compound	unit cell volume (measured) [Å³]
CsSnCl3 (Pm-3m, Z = 1, diffraction)	167
CaFBr (PbFCl type, P4/nmm, Z = 2)	121
RbCuCl3 (Pbcn, 20 atoms per cell, diffraction)	512
AlN (hexagonal, P63mc, Z = 2)	42
Cu3Mo2O9 (orthorhombic Pnma, Pnma, 56 atoms per cell, 300 K, diffraction)	772
Fe2CuO4 (Fd-3m, 56 atoms per cell, 298 K, powder XRD)	594
LaCN2Cl (P21/m, 10 atoms per cell, diffraction)	159
MgCu2TeO12 (P-31m, Z = 1, diffraction)	238
LiBH4 (P63mc, Z = 2, 400 K, neutron powder diffraction)	109
NbPd3 (I4/mmm, 8 atoms per cell, diffraction)	119
CrNiAs (P-62m, Z = 3, 298 K, powder X-ray diffraction)	118
LiMn2O4 (Fd-3m, Z = 8, diffraction)	559